VPd2Se3 [P21/m] by r²SCAN+rVV10 → Fermi-level density of states 0.60 per eV per atom
Pd3CuO6 [Cmmm] by r²SCAN → logarithmic volume derivative of the magnetic moment -0.10, bulk modulus under hydrostatic loading 199 GPa
HfSSe [P3m1] by HSE06+D3(BJ) → lowest ω_opt(Γ) (< 0 if imaginary) 24.01 cm⁻¹
Ga2SbP [P-4m2], at 300 K by r²SCAN+rVV10 → frequency at 50% cumulative lattice thermal conductivity for 100 nm grains 68 cm⁻¹, frequency at 90% cumulative lattice thermal conductivity for 100 nm grains 151 cm⁻¹
Lu3Ba4NaH6O6 [Cmmm] by r²SCAN → theoretical band-gap energy 3.21 eV
Rh6Cr5V [Immm] by r²SCAN → ρ × λ (worst axis) 17.2 ×10⁻¹⁶ Ω m²
Pb3SeTe2(100) surface [Pmmn], 6.7 Å film by PBEsol → vacuum work function 4.48 eV
AlCu4Co2 [C2/m], -1% biaxial strain in the (001) plane by PBEsol → volume 11.2 A^3/atom
C22H24N2NiO8 [P-1] by r²SCAN+rVV10 → shear modulus G 12.1 GPa, E 31.4 GPa, ν 0.30, density ρ 1.71 g/cm3, bulk modulus under hydrostatic loading 17.5 GPa, universal elastic anisotropy (AU) 7.9
Al6MoNb(001) surface [P4/mmm] by r²SCAN → surface energy γ 1.98 J/m2
Ruddlesden-Popper Zr2Ba3S7 [P42/mnm] by r²SCANh → theoretical band-gap energy 1.65 eV; vs experimental value: band gap = 1.28 eV (single crystal, 295 K, photoluminescence peak)
SrTiO3 [I4/mcm], Ta migration by the interstitial mechanism, tetragonal, charge +5 by HSE06 → migration barrier for 3D percolation 3.51 eV
Ga3Hf5 [I4/mcm] by r²SCAN → theoretical band-gap energy 0.00 eV
IrNiCa2Sb2 [Ibam] by r²SCAN → modulus of the nickel nuclear quadrupole coupling e²Qq/h 15.7 MHz, highest NQR transition frequency for Ni 8.09 MHz, Vzz at the Sb nucleus -7.94 ×10²¹ V/m², EFG asymmetry (Sb) 0.13, modulus of the antimony nuclear quadrupole coupling e²Qq/h 104 MHz, highest NQR transition frequency for Sb 31.2 MHz
C3H7FeN2O2S [P-1] by r²SCAN+rVV10 → stiffness coefficient c11 17.0 GPa, stiffness coefficient c12 10.3 GPa, stiffness coefficient c13 6.4 GPa, stiffness coefficient c22 17.2 GPa, stiffness coefficient c23 8.3 GPa, stiffness coefficient c33 18.0 GPa
CrW4Ta5 [P4/mmm] by r²SCAN → bare plasma frequency ωpl 6.64 eV, r.m.s. Fermi speed 6.09 ×10⁵ m/s, interconnect figure of merit ρλ 7.56 ×10⁻¹⁶ Ω m², plasma frequency along the direction where it is lowest 5.60 eV, highest plasma frequency ωp in any direction 7.11 eV, ρλ along the most favorable axis 6.50 ×10⁻¹⁶ Ω m²
BaZn2Si2O7 [Cmcm] by r²SCAN → modulus of the zinc nuclear quadrupole coupling e²Qq/h 3.45 MHz, highest NQR transition frequency for Zn 0.937 MHz, Vzz at the Si nucleus 3.11 ×10²¹ V/m², EFG asymmetry (Si) 0.59
C4H5BrN2O [P-1], at 3 GPa by optB88-vdW (remark: doubtful) → effective mass of electrons 2.39 m_e
amorphous As-Ge-Te-S (21 at.% Ge, 20 at.% Te and 10 at.% S, balance As) by r²SCAN+rVV10 (remark: a learned potential made the glass) → density ρ 4.833 g/cm3, E 27.925 GPa, mean coordination 2.920, bond length (mean) 2.500 Å, E_form 0.044 eV atom⁻¹
TiSn3O8 [Immm], F on O's site, site 8m at 0.24 0 0.19, in the growth that favours it most by r²SCAN with HSE06 band edges (remark: further charges may be stable) → formation energy at the VBM for charge state +1 -2.65 eV, formation energy at the VBM for charge state 0 0.40 eV
NiLuLiSi [F-43m] by SCAN → effective mass of electrons 0.63 m_e
K2SeCl8 [C2/m] by r²SCAN with spin–orbit coupling → valence-band spin splitting 0.00 meV, valence-band spin-splitting coefficient α 0.00 eV Å, energy separation of the spin-split conduction bands 0.00 meV, spin-splitting parameter α of the conduction band 0.00 eV Å
CaAl2N8H16 [Pc] by HSE06 → theoretical direct band gap 4.79 eV, theoretical electronic band gap Eg with SOC included 4.79 eV
Ti2Ca3O7 [Cmc21], Ti vacancy by r²SCAN with HSE06 band edges (remark: further charges may be stable) → (0/-4) transition level above the valence band 1.58 eV, (0/-4) transition level below the conduction band 2.48 eV
Sr2LaTe3 [P-3m1] by r²SCAN+rVV10 → ρ × λ (worst axis) 154 ×10⁻¹⁶ Ω m²
RuBiSe [P21/c], Se vacancy, in the growth that favours it most by r²SCAN with HSE06 band edges → formation energy at the VBM for charge state -1 3.60 eV, formation energy at the VBM for charge state -2 4.26 eV
AcGeSbO6 [P-31c] by r²SCAN → distance to the convex hull 0.0 meV atom⁻¹, atomisation energy per atom 5.38 eV atom⁻¹, density ρ 6.88 g/cm3, ΔHf (incl. SOC) -2.375 eV atom⁻¹
LaSi3N5 [P212121] by r²SCAN (remark: signs depend on the cell's orientation) → ionic contribution to the electro-optic coefficient r41 0.07 pm/V, ionic contribution to the electro-optic coefficient r52 0.05 pm/V, ionic contribution to the electro-optic coefficient r63 0.05 pm/V
AlGa5Y2 [I4/mmm] by r²SCAN → unscreened plasma energy of the conduction electrons 6.57 eV, energy of the lowest plasmon mode 14.32 eV, −Re(ε)/Im(ε) at a wavelength of 633 nm 0.33, solar absorptivity of the opaque material 30 %, visible transmittance T_vis at a film thickness of 10 nm 12 %, spectral width of the hyperbolic regime 0.00 eV
Y8SiTe3Se3 [R-3m] by r²SCAN+rVV10 → R(450 nm) 26 %, R(550 nm) 32 %, R(633 nm) 40 %, R(650 nm) 40 %
Mg2Ga2Te2S3 [P-3m1] by r²SCAN+rVV10 and r²SCAN → frequency of the most intense IR-active phonon 234 cm⁻¹, intensity of the strongest IR band 1418 km/mol, combined IR intensity of all vibrational modes 3284 km/mol, wavenumber of the highest-lying longitudinal polar phonon 445 cm⁻¹
diamond-cubic Ge [Fd-3m], Co on Ge's site by r²SCAN with HSE06 band edges (remark: further charges may be stable) → zero-phonon transition energy for electron capture by the q = 0 defect 0.60 eV, dFC (electron capture, initial charge state 0) 0.14 eV, average vibrational quantum for electron capture by a centre of charge 0 23 meV, lower limit of the Huang-Rhys parameter for electron capture at q = 0 6.2, classical barrier for nonradiative electron capture in the 0 charge state 0.36 eV, photoluminescence peak energy for radiative recombination of a conduction-band electron with the defect in charge state 0 0.46 eV